Comparing methods with experiment: lattice constant a

RbCoF3 (Pm-3m)
- calculated, hybrid DFT (HSE06): 4.144 Å
- calculated, DFT (r2SCAN): 4.111 Å
- calculated, DFT (LDA): 3.997 Å
- calculated, LAK: 4.133 Å
- calculated, DFT (PBEsol): 4.077 Å
- calculated, PBE+U: 4.196 Å
- calculated, DFT (PBE): 4.175 Å
- calculated, PBE0: 4.142 Å
- lab: 4.127 Å
- lab: 4.141 Å
- lab: 4.116 Å (perovskite)

double perovskite Ba2LuTaO6
- calculated, DFT (PBEsol): 8.352 Å
- calculated, hybrid DFT (HSE06): 8.384 Å
- calculated, DFT (r2SCAN): 8.385 Å
- lab: 8.376 Å (diffraction)

CeAu2Si2 (I4/mmm)
- calculated, DFT (PBEsol): 4.262 Å
- lab: 4.301 Å (diffraction)
- lab: 4.326 Å (ThCr2Si2 type, X-ray powder diffraction)

perovskite CsCaH3 (Pm-3m)
- calculated, DFT (r2SCAN): 4.608 Å
- calculated, hybrid DFT (HSE06): 4.613 Å
- lab: 4.617 Å (cubic perovskite, 298 K, XRD)

HoMn6Ge6 (P6/mmm)
- calculated, DFT (PBE): 5.182 Å
- lab: 5.23 Å

1T-Ta2CS2
- calculated, r²SCAN+D3(BJ): 3.269 Å
- lab: 3.265 Å (experimental cell quoted from ICSD 23790)

Sc2Ni21B6 (Fm-3m)
- calculated, DFT (PBE): 10.54 Å
- lab: 10.56 Å (Cr23C6 type)

PrOI (P4/nmm)
- calculated, DFT (PBE): 4.059 Å
- lab: 4.085 Å (PbFCl type)
- lab: 4.086 Å

KTe (P63/mmc)
- calculated, DFT (r2SCAN): 5.605 Å
- calculated, hybrid DFT (HSE06): 5.626 Å
- lab: 5.654 Å (diffraction)

NdPd2Si2 (I4/mmm)
- calculated, DFT (PBEsol): 4.137 Å
- lab: 4.203 Å (powder, diffraction)

Na2UF8 (I4/mmm)
- calculated, hybrid DFT (HSE06): 5.607 Å
- lab: 5.27 Å (single crystal, X-ray diffraction)

TaSnSe2 (P63/mmc)
- calculated, DFT (r2SCAN): 3.435 Å
- lab: 3.42 Å (powder X-ray diffraction)

Pb3O4 (P42/mbc)
- calculated, BEEF-vdW: 9.122 Å
- calculated, DFT (PBEsol): 8.834 Å
- calculated, DFT (LDA): 8.7 Å
- calculated, DFT (r2SCAN): 8.902 Å
- calculated, PBE0: 8.939 Å
- calculated, RPBE: 9.232 Å
- calculated, DFT (PBE): 9.04 Å
- calculated, hybrid DFT (HSE06): 8.945 Å
- lab: 8.815 Å (minium)
- lab: 8.8 Å (minium)
- lab: 8.788 Å
- lab: 8.806 Å (tetragonal)

Tl2TeCl6 (Fm-3m)
- calculated, DFT (LDA): 9.708 Å
- lab: 10.13 Å (K2PtCl6 type (J1_1))
- lab: 10.11 Å (K2PtCl6 type)

K2PbSe2O8 (R-3m)
- calculated, hybrid DFT (HSE06): 5.762 Å
- calculated, DFT (r2SCAN): 5.699 Å
- lab: 5.706 Å (298 K, powder X-ray diffraction)

C15 HfZn2 (Fd-3m)
- calculated, DFT (PBE): 7.346 Å
- calculated, RPBE: 7.426 Å
- calculated, DFT (LDA): 7.143 Å
- calculated, hybrid DFT (HSE06): 7.364 Å
- calculated, DFT (PBEsol): 7.232 Å
- calculated, DFT (r2SCAN): 7.282 Å
- calculated, PBE0: 7.347 Å
- calculated, BEEF-vdW: 7.374 Å
- lab: 7.32 Å (diffraction)